{"formula": "L21 Ni₂ZrAl", "xc": "HSE", "energy of formation [eV/atom]": -0.6}
{"formula": "Tl₂H₂TeSe", "sg": "P1̄, No. 2", "xc": "r2SCAN+rVV10", "remark": "doubtful: it includes the strain energy of another functional's geometry", "energy of formation [eV/atom]": -0.1}
{"formula": "Mn₂CoZnN", "sg": "P4/mmm, No. 123", "xc": "r²SCAN", "energy of formation [eV/atom]": -0.3}
{"formula": "LaAsO₄", "sg": "I4₁/amd, No. 141", "xc": "r²SCAN", "energy of formation [eV/atom]": -2.6, "experiment": "LaAsO4 (P21/c): formation enthalpy = -1556.9 kJ/mol (298 K)"}
{"formula": "C₉H₅AsS₂", "sg": "P2₁/c, No. 14", "xc": "r2SCAN+rVV10", "energy of formation [eV/atom]": 0.2}
{"formula": "Ni₂MnIn", "sg": "Fm3̄m, No. 225", "xc": "vdW-DF-cx", "energy of formation [eV/atom]": -0.1, "experiment": "formation enthalpy = -98 kJ/mol (by direct reaction calorimetry)"}
{"formula": "Ir₂RhAl₈", "sg": "Immm, No. 71", "xc": "r2SCAN+SOC", "remark": "doubtful: it includes the strain energy of another functional's geometry", "energy of formation [eV/atom]": -0.7}
{"formula": "La₂NiSb", "sg": "Pnma, No. 62", "xc": "HSE", "remark": "doubtful: it includes the strain energy of another functional's geometry", "energy of formation [eV/atom]": -0.9}
{"formula": "LiLuSi₂O₆", "sg": "R3̄, No. 148", "xc": "WC", "energy of formation [eV/atom]": -2.9}
{"formula": "sinoite (Si₂ON₂)", "xc": "r²SCAN", "energy of formation [eV/atom]": -1.8, "experiment": "formation enthalpy = -887.5 kJ/mol (sinoite, 298.15 K)"}
{"formula": "SrCaPt4", "sg": "F-43m", "xc": "r²SCAN", "energy of formation [eV/atom]": -1.0}
{"formula": "RbK₂HoV₂O₈", "sg": "P3̄m1, No. 164", "xc": "r²SCAN", "energy of formation [eV/atom]": -2.8}
{"formula": "K₂Na₂HgSb₂", "sg": "P4₂/mbc, No. 135", "xc": "r²SCAN", "energy of formation [eV/atom]": -0.4}
{"formula": "LiAgS", "sg": "Cmme, No. 67", "xc": "HSE", "energy of formation [eV/atom]": -0.8}
{"formula": "SrYbZn2O4", "sg": "P21/c", "xc": "r²SCAN", "energy of formation [eV/atom]": -2.3}
{"formula": "Ca(N₃)₂·2H₂O", "sg": "P2₁/c, No. 14", "xc": "r2SCAN+rVV10", "energy of formation [eV/atom]": -0.6}
{"formula": "SF₂", "sg": "P4₂/mnm, No. 136", "xc": "r2SCAN+rVV10", "energy of formation [eV/atom]": -0.6}
{"formula": "PtAuNiGa", "sg": "P4/mmm, No. 123", "case": "superlattice with 2/2 periodicity", "xc": "LDA", "remark": "doubtful: it includes the strain energy of another functional's geometry", "energy of formation [eV/atom]": -0.3}
{"formula": "Sr₂CaCu₆(BO₃)₆", "sg": "C2, No. 5", "xc": "r2SCAN+U", "energy of formation [eV/atom]": -2.2}
{"formula": "Pt₆AgAu", "sg": "P4/mmm, No. 123", "case": "superlattice with 2/2 periodicity", "xc": "r²SCAN", "energy of formation [eV/atom]": 0.0}
{"formula": "Mg₂In₃Ga₄", "sg": "C2/c, No. 15", "xc": "r²SCAN", "energy of formation [eV/atom]": 0.0}
{"formula": "Mg3Pd", "sg": "Cmcm", "xc": "r²SCAN", "energy of formation [eV/atom]": -0.4}
{"formula": "YCo3", "sg": "R-3m", "xc": "r²SCAN", "energy of formation [eV/atom]": -0.1}
{"formula": "ordered Mg₀.₂₅Zn₀.₂₅Hg₀.₅O", "sg": "P1̄, No. 2", "xc": "AM05", "energy of formation [eV/atom]": -1.2}